## TaMn4Ru (F-43m), +1% biaxial strain in the (111) plane
DFT-r2SCAN results
lowest optical phonon at the zone centre (negative if imaginary): 98.39 cm⁻¹

## LiSrBO3 (P21/c)
LAK results
formation energy: -2.8 eV per atom

## TmPS (Pnma)
DFT-r2SCAN results
distance to the next valence band: 0.00 eV

## LuRhF6 (Fm-3m)
r²SCAN shifted to the HSE06 gap results
refractive index at long wavelengths: 1.51
electronic permittivity: 2.29
refractive index at 589 nm: 1.53
Abbe number: 52
onset of direct absorption at 1 per μm: 4.67 eV
calculated onset above band gap: 0.26 eV

## A15 Nb3Pt (Pm-3n), Ni substituting for Pt, 25% Ni
OFR2 results
remark: doubtful: the average over energy may be far from the value at the Fermi level itself, and can even change the other way
density of states within about 0.4 eV of the Fermi level: 1.059 states/eV per atom

## SrTiO3(110)/HfSe3(001) interface
r²SCAN+rVV10 with HSE06 band edges results
valence offset (film less substrate): -1.78 eV
conduction offset (film less substrate): 0.73 eV

## K3Ag3As2 (R-3m)
LAK results
mean electron effective mass: 0.32 electron masses

## Fe4Ni15Ge (P4/mmm)
DFT-r2SCAN results
states at the Fermi level per eV per atom of its element (Fe 3d): 0.24
states at the Fermi level per eV per atom of its element (Ni 3d): 0.63
states at the Fermi level per eV per atom of its element (Ge 4s): 0.035
states at the Fermi level per eV per atom of its element (Ge 4p): 0.21

## Cu3GaV4O14 (P1)
r²SCAN+U results
volume: 13 Å³ per atom

## SrCrF4 (I4/mcm)
r²SCAN+U results
energy above hull: 0.0 meV/atom
density: 4.07 g/cm³
lab value: SrCrF4 (I-4c2): density 4.07 g/cm³ (X-ray density, X-ray diffraction)

## Fe2IrGa (F-43m)
r²SCAN, with independent particles results
film's extinction coefficient k at 193 nm: 1.70
film's refractive index n at 193 nm: 1.61
thickness for an optical density of 3 at 193 nm: 63 nm

## H2BOF3·H2O (P21/c)
r²SCAN+rVV10 results
formation energy: -1.9 eV per atom

## hexaindium heptasulfide (In6S7) (P21/m), structure from r2SCAN relaxation
r²SCAN with spin-orbit coupling results
calculated band gap: 0.5 eV
lab value: band gap 0.75 eV (intrinsic dark conductivity)

## Ni5AlGe (P4/mmm)
DFT-r2SCAN results
formation energy: -0.3 eV per atom

## ReRh2 (Cmcm), (010)-plane biaxial strain: +2%
SevenNet-0 (machine-learned potential) results
remark: without LO-TO splitting
highest zone-center phonon frequency: 202 cm⁻¹

## WCr4Ir (F-43m)
DFT-r2SCAN results
calculated band gap with spin-orbit coupling: 0.00 eV